{"formula": "hexagonal PtTi₃N₂", "sg": "P6₃/mmc, #194", "xc": "isotropic Eliashberg theory in PBEsol", "superconducting Tc within the isotropic approximation to Eliashberg theory [K]": 0.7}
{"formula": "hexagonal CaRh₆Sb₄", "sg": "P6̄m2, #187", "xc": "isotropic Eliashberg theory in PBEsol", "superconducting Tc within the isotropic approximation to Eliashberg theory [K]": 0.0}
{"formula": "orthorhombic scandium digermanide", "sg": "Cmcm, #63", "xc": "isotropic Eliashberg theory in PBEsol", "superconducting Tc within the isotropic approximation to Eliashberg theory [K]": 0.5, "observed": "superconducting temperature 1.3 K"}
{"formula": "tetragonal CaRh₂P₂", "sg": "I4/mmm, #139", "xc": "isotropic Eliashberg theory in PBEsol", "superconducting Tc within the isotropic approximation to Eliashberg theory [K]": 1.7}
{"formula": "tetragonal Nb₃H", "sg": "I4̄m2, #119", "xc": "isotropic Eliashberg theory in PBEsol", "superconducting Tc within the isotropic approximation to Eliashberg theory [K]": 3.4}
{"formula": "cubic ScNi", "sg": "Pm3̄m, #221", "xc": "isotropic Eliashberg theory in PBEsol", "superconducting Tc within the isotropic approximation to Eliashberg theory [K]": 0.0}